orthorhombic AlOI (Pca2_1) by r2SCAN+rVV10 → magnetic moment per atom 0.00 Bohr magnetons per atom
MgO (Fm-3m) by DFT (PBE) → atomic volume 9.6 Å³ per atom; vs lab value: volume = 9.34 Å³/atom (diffraction)